[GGA-PBEsol] BaGe2 (P-3m1, No. 164): frequency of the lowest Γ-point optical mode (negative values denote imaginary frequencies) = 103.7 cm⁻¹, heat capacity at constant pressure (300 K) = 73.83 J/(mol K), entropy at 298.15 K = 122.43 J/(mol K)
[GGA-PBEsol] fluorite CdF2 (Fm-3m), at 10 GPa: frequency of the lowest Γ-point optical mode (negative values denote imaginary frequencies) = 274.5 cm⁻¹, mean coefficient of linear thermal expansion at T = 300 K = 10.71 ppm/K, Grüneisen parameter at 300 K = 1.701, heat capacity at constant pressure (300 K) = 66.03 J/(mol K), entropy at 298.15 K = 73.98 J/(mol K); vs experiment: CdF2 (Fm-3m) at ambient pressure: standard entropy = 77.4 J/(mol K) (single crystal, 298 K); CdF2 (fluorite, Fm-3m) at ambient pressure: linear thermal expansion coefficient = 22 10⁻⁶/K (single crystal, 295 K), Grüneisen parameter = 2.446 (295 K), heat capacity = 66.99 J/(mol K) (295 K)
[GGA-PBEsol] zircon-type AsO4Y: frequency of the lowest Γ-point optical mode (negative values denote imaginary frequencies) = 85.09 cm⁻¹, mean coefficient of linear thermal expansion at T = 300 K = 3.939 ppm/K, Grüneisen parameter at 300 K = 0.669, heat capacity at constant pressure (300 K) = 111.66 J/(mol K), entropy at 298.15 K = 114.78 J/(mol K); vs experiment: heat capacity = 120.75 J/(mol K) (single crystal, 298.15 K)
[GGA-PBEsol] dhcp La (P63/mmc): frequency of the lowest Γ-point optical mode (negative values denote imaginary frequencies) = 32.27 cm⁻¹, linear expansion coefficient α∥c at 300 K = 18.54 ppm/K, Grüneisen parameter at 300 K = 0.226, heat capacity at constant pressure (300 K) = 25.84 J/(mol K), entropy at 298.15 K = 57.99 J/(mol K); vs experiment: linear thermal expansion coefficient = 15 10⁻⁶/K (along c, 293 K), Grüneisen parameter = 1 (approximate), heat capacity = 27.1 J/(mol K) (hexagonal close packed, 298 K), standard entropy = 56.9 J/(mol K) (hexagonal, 298 K)
[GGA-PBEsol] AlIrRuTi (F-43m, No. 216): frequency of the lowest Γ-point optical mode (negative values denote imaginary frequencies) = 215.7 cm⁻¹, mean coefficient of linear thermal expansion at T = 300 K = 6.392 ppm/K, Grüneisen parameter at 300 K = 1.766, heat capacity at constant pressure (300 K) = 89.96 J/(mol K), entropy at 298.15 K = 101.24 J/(mol K)
[PET-OMAD-S (machine-learned potential)] CdMgTe2 (P-4m2, No. 115): frequency of the lowest Γ-point optical mode (negative values denote imaginary frequencies) = 37.94 cm⁻¹, mean coefficient of linear thermal expansion at T = 300 K = 8.742 ppm/K, Grüneisen parameter at 300 K = 0.839, heat capacity at constant pressure (300 K) = 96.36 J/(mol K), entropy at 298.15 K = 175.44 J/(mol K)
[GGA-PBEsol] L10 PtZn: frequency of the lowest Γ-point optical mode (negative values denote imaginary frequencies) = 159.6 cm⁻¹, mean coefficient of linear thermal expansion at T = 300 K = 10.92 ppm/K, Grüneisen parameter at 300 K = 2.337, heat capacity at constant pressure (300 K) = 49.24 J/(mol K), entropy at 298.15 K = 74.80 J/(mol K)
[PET-OMAD-S (machine-learned potential)] In2PSb (P3m1, No. 156): frequency of the lowest Γ-point optical mode (negative values denote imaginary frequencies) = 37.03 cm⁻¹, mean coefficient of linear thermal expansion at T = 300 K = 5.703 ppm/K, CTE perpendicular to c at 300 K = 5.405 ppm/K, linear expansion coefficient α∥c at 300 K = 6.300 ppm/K, Grüneisen parameter at 300 K = 0.649, heat capacity at constant pressure (300 K) = 94.56 J/(mol K)
[PET-OMAD-S (machine-learned potential)] ilmenite MgO3Sn: frequency of the lowest Γ-point optical mode (negative values denote imaginary frequencies) = 148.8 cm⁻¹, mean coefficient of linear thermal expansion at T = 300 K = 7.802 ppm/K, Grüneisen parameter at 300 K = 1.226, heat capacity at constant pressure (300 K) = 95.90 J/(mol K), entropy at 298.15 K = 84.70 J/(mol K)
[GGA-PBEsol] GaLi (Fd-3m, No. 227): frequency of the lowest Γ-point optical mode (negative values denote imaginary frequencies) = 173.5 cm⁻¹, mean coefficient of linear thermal expansion at T = 300 K = 26.89 ppm/K, Grüneisen parameter at 300 K = 1.512, heat capacity at constant pressure (300 K) = 46.50 J/(mol K), entropy at 298.15 K = 57.12 J/(mol K)
[PET-OMAD-S (machine-learned potential)] BiCa2 (I4/mmm, No. 139): frequency of the lowest Γ-point optical mode (negative values denote imaginary frequencies) = 52.46 cm⁻¹, mean coefficient of linear thermal expansion at T = 300 K = 18.64 ppm/K, CTE perpendicular to c at 300 K = 22.44 ppm/K, linear expansion coefficient α∥c at 300 K = 11.05 ppm/K, Grüneisen parameter at 300 K = 1.416, heat capacity at constant pressure (300 K) = 74.28 J/(mol K)
[GGA-PBEsol] marcasite-type FeSe2 (Pnnm, No. 58): frequency of the lowest Γ-point optical mode (negative values denote imaginary frequencies) = 149.4 cm⁻¹, mean coefficient of linear thermal expansion at T = 300 K = 8.513 ppm/K, Grüneisen parameter at 300 K = 1.513, heat capacity at constant pressure (300 K) = 68.25 J/(mol K), entropy at 298.15 K = 76.59 J/(mol K); vs experiment: heat capacity = 72.9 J/(mol K) (298 K), standard entropy = 20.76 cal/(mol K) (ferroselite, 298 K)
[GGA-PBEsol] antiperovskite BInSc3 (Pm-3m, No. 221): frequency of the lowest Γ-point optical mode (negative values denote imaginary frequencies) = 116.7 cm⁻¹, mean coefficient of linear thermal expansion at T = 300 K = 9.055 ppm/K, Grüneisen parameter at 300 K = 1.183, heat capacity at constant pressure (300 K) = 114.85 J/(mol K), entropy at 298.15 K = 153.35 J/(mol K)
[PET-OMAD-S (machine-learned potential)] hcp Tc (P63/mmc, No. 194): frequency of the lowest Γ-point optical mode (negative values denote imaginary frequencies) = 129.4 cm⁻¹, mean coefficient of linear thermal expansion at T = 300 K = 8.309 ppm/K, CTE perpendicular to c at 300 K = 8.945 ppm/K, linear expansion coefficient α∥c at 300 K = 7.036 ppm/K, Grüneisen parameter at 300 K = 2.452, heat capacity at constant pressure (300 K) = 24.07 J/(mol K); vs experiment: linear thermal expansion coefficient = 8.06 10⁻⁶/K (hcp), linear thermal expansion coefficient = 7.06 10⁻⁶/K (hcp, along c), heat capacity = 23.8 J/(mol K) (hcp)
[PET-OMAD-S (machine-learned potential)] CuInTe2 (I-42d): frequency of the lowest Γ-point optical mode (negative values denote imaginary frequencies) = 46.39 cm⁻¹, mean coefficient of linear thermal expansion at T = 300 K = 7.561 ppm/K, Grüneisen parameter at 300 K = 0.815, heat capacity at constant pressure (300 K) = 97.24 J/(mol K), entropy at 298.15 K = 175.88 J/(mol K); vs experiment: linear thermal expansion coefficient = 7.1 10⁻⁶/K (chalcopyrite, 300 K), standard entropy = 180.8 J/(mol K) (298 K, integrated from measured Cp, low-temperature calorimetry)
[DFT-LDA] alpha-H2Mg (P42/mnm, No. 136): frequency of the lowest Γ-point optical mode (negative values denote imaginary frequencies) = 183.9 cm⁻¹, linear expansion coefficient α∥c at 300 K = 6.435 ppm/K, heat capacity at constant pressure (300 K) = 35.82 J/(mol K), entropy at 298.15 K = 32.31 J/(mol K); vs experiment: heat capacity = 35.4 J/(mol K) (single crystal, 298 K), standard entropy = 31.1 J/(mol K) (single crystal, 298 K)
[GGA-PBEsol] thortveitite-type In2O7Si2: frequency of the lowest Γ-point optical mode (negative values denote imaginary frequencies) = 106.8 cm⁻¹, mean coefficient of linear thermal expansion at T = 300 K = 2.161 ppm/K, Grüneisen parameter at 300 K = 0.436, heat capacity at constant pressure (300 K) = 189.5 J/(mol K), entropy at 298.15 K = 189.6 J/(mol K)
[GGA-PBEsol] As2In3Sb (I-4m2, No. 119): frequency of the lowest Γ-point optical mode (negative values denote imaginary frequencies) = 39.02 cm⁻¹, mean coefficient of linear thermal expansion at T = 300 K = 5.218 ppm/K, Grüneisen parameter at 300 K = 0.603, heat capacity at constant pressure (300 K) = 144.06 J/(mol K), entropy at 298.15 K = 246.66 J/(mol K)
[GGA-PBEsol] GeSi7 (P3m1, No. 156): frequency of the lowest Γ-point optical mode (negative values denote imaginary frequencies) = 71.97 cm⁻¹, mean coefficient of linear thermal expansion at T = 300 K = 2.422 ppm/K, CTE perpendicular to c at 300 K = 2.261 ppm/K, linear expansion coefficient α∥c at 300 K = 2.743 ppm/K, Grüneisen parameter at 300 K = 0.395, heat capacity at constant pressure (300 K) = 163.28 J/(mol K)
[PET-OMAD-S (machine-learned potential)] AlB2-type B2Zr, at 10 GPa: frequency of the lowest Γ-point optical mode (negative values denote imaginary frequencies) = 470.3 cm⁻¹, mean coefficient of linear thermal expansion at T = 300 K = 5.540 ppm/K, CTE perpendicular to c at 300 K = 4.294 ppm/K, linear expansion coefficient α∥c at 300 K = 8.032 ppm/K, Grüneisen parameter at 300 K = 1.545, heat capacity at constant pressure (300 K) = 48.06 J/(mol K); vs experiment: B2Zr (P6/mmm) at ambient pressure: linear thermal expansion coefficient = 5.9 10⁻⁶/K (along c, 300 K, high-temperature X-ray powder diffraction), heat capacity = 48.24 J/(mol K) (298.15 K, adiabatic calorimetry); B2Zr (hexagonal, P6/mmm) at ambient pressure: linear thermal expansion coefficient = 6.88 10⁻⁶/K (ceramic), linear thermal expansion coefficient = 6.8 10⁻⁶/K (in the basal plane, 298 to 1273 K)
[GGA-PBEsol] Heusler AlHfPd2 (Fm-3m, No. 225): frequency of the lowest Γ-point optical mode (negative values denote imaginary frequencies) = 81.42 cm⁻¹, mean coefficient of linear thermal expansion at T = 300 K = 11.78 ppm/K, Grüneisen parameter at 300 K = 2.442, heat capacity at constant pressure (300 K) = 99.56 J/(mol K), entropy at 298.15 K = 164.80 J/(mol K); vs experiment: linear thermal expansion coefficient = 14 10⁻⁶/K (cubic Heusler, 293 to 723 K, high-temperature powder x-ray diffraction)
[PET-OMAD-S (machine-learned potential)] CSi5 (I-4m2): frequency of the lowest Γ-point optical mode (negative values denote imaginary frequencies) = 131.8 cm⁻¹, mean coefficient of linear thermal expansion at T = 300 K = 1.436 ppm/K, Grüneisen parameter at 300 K = 0.254, heat capacity at constant pressure (300 K) = 112.92 J/(mol K), entropy at 298.15 K = 106.20 J/(mol K)
[GGA-PBEsol] 4H-Ge, initial space group P63/mmc: frequency of the lowest Γ-point optical mode (negative values denote imaginary frequencies) = 38.33 cm⁻¹, mean coefficient of linear thermal expansion at T = 300 K = 5.861 ppm/K, CTE perpendicular to c at 300 K = 5.649 ppm/K, linear expansion coefficient α∥c at 300 K = 6.285 ppm/K, Grüneisen parameter at 300 K = 0.712, heat capacity at constant pressure (300 K) = 23.20 J/(mol K); vs experiment: Ge (Fd-3m): linear thermal expansion coefficient = 5.8 10⁻⁶/K (300 K), Grüneisen parameter = 0.8 (thermal Grüneisen parameter); Ge (diamond cubic, Fd-3m): linear thermal expansion coefficient = 5.7 10⁻⁶/K (298 K); Ge (diamond, Fd-3m): linear thermal expansion coefficient = 5.57 10⁻⁶/K, heat capacity = 23.2 J/(mol K) (300 K)
[GGA-PBEsol] half-Heusler CoNbSb: frequency of the lowest Γ-point optical mode (negative values denote imaginary frequencies) = 198.9 cm⁻¹, mean coefficient of linear thermal expansion at T = 300 K = 8.552 ppm/K, Grüneisen parameter at 300 K = 1.883, heat capacity at constant pressure (300 K) = 74.58 J/(mol K), entropy at 298.15 K = 104.67 J/(mol K)
[DFT-LDA] gamma-H2V: frequency of the lowest Γ-point optical mode (negative values denote imaginary frequencies) = 1237 cm⁻¹, mean coefficient of linear thermal expansion at T = 300 K = 4.516 ppm/K, Grüneisen parameter at 300 K = 1.087, heat capacity at constant pressure (300 K) = 26.751 J/(mol K), entropy at 298.15 K = 26.316 J/(mol K)
[GGA-PBEsol] NaSbTe2 (R-3m): frequency of the lowest Γ-point optical mode (negative values denote imaginary frequencies) = 83.16 cm⁻¹, mean coefficient of linear thermal expansion at T = 300 K = 21.38 ppm/K, Grüneisen parameter at 300 K = 1.491, heat capacity at constant pressure (300 K) = 100.64 J/(mol K), entropy at 298.15 K = 186.08 J/(mol K)
[GGA-PBEsol] Cu2La (P6/mmm, No. 191): frequency of the lowest Γ-point optical mode (negative values denote imaginary frequencies) = 122.3 cm⁻¹, mean coefficient of linear thermal expansion at T = 300 K = 10.70 ppm/K, Grüneisen parameter at 300 K = 1.101, heat capacity at constant pressure (300 K) = 74.79 J/(mol K), entropy at 298.15 K = 126.78 J/(mol K)
[PET-OMAD-S (machine-learned potential)] half-Heusler PtSbSc (F-43m, No. 216): frequency of the lowest Γ-point optical mode (negative values denote imaginary frequencies) = 152.2 cm⁻¹, mean coefficient of linear thermal expansion at T = 300 K = 8.548 ppm/K, Grüneisen parameter at 300 K = 1.542, heat capacity at constant pressure (300 K) = 71.79 J/(mol K), entropy at 298.15 K = 105.54 J/(mol K)
[GGA-PBEsol] CaAl2Si2-type As2BaMg2 (P-3m1, No. 164): frequency of the lowest Γ-point optical mode (negative values denote imaginary frequencies) = 91.48 cm⁻¹, mean coefficient of linear thermal expansion at T = 300 K = 12.74 ppm/K, CTE perpendicular to c at 300 K = 11.63 ppm/K, linear expansion coefficient α∥c at 300 K = 14.97 ppm/K, Grüneisen parameter at 300 K = 1.268, heat capacity at constant pressure (300 K) = 119.30 J/(mol K)
[GGA-PBEsol] 3R-CuGaO2, at 15 GPa: frequency of the lowest Γ-point optical mode (negative values denote imaginary frequencies) = 125.7 cm⁻¹, mean coefficient of linear thermal expansion at T = 300 K = 4.512 ppm/K, CTE perpendicular to c at 300 K = 6.895 ppm/K, linear expansion coefficient α∥c at 300 K = -0.254 ppm/K, Grüneisen parameter at 300 K = 0.966, heat capacity at constant pressure (300 K) = 74.44 J/(mol K)
[GGA-PBEsol] chalcopyrite AlGaN2: frequency of the lowest Γ-point optical mode (negative values denote imaginary frequencies) = 213.3 cm⁻¹, mean coefficient of linear thermal expansion at T = 300 K = 3.322 ppm/K, Grüneisen parameter at 300 K = 0.773, heat capacity at constant pressure (300 K) = 66.24 J/(mol K), entropy at 298.15 K = 53.92 J/(mol K)
[PET-OMAD-S (machine-learned potential)] YCo2Si2 (I4/mmm): frequency of the lowest Γ-point optical mode (negative values denote imaginary frequencies) = 174.7 cm⁻¹, mean coefficient of linear thermal expansion at T = 300 K = 8.203 ppm/K, Grüneisen parameter at 300 K = 1.448, heat capacity at constant pressure (300 K) = 108.95 J/(mol K), entropy at 298.15 K = 116.50 J/(mol K)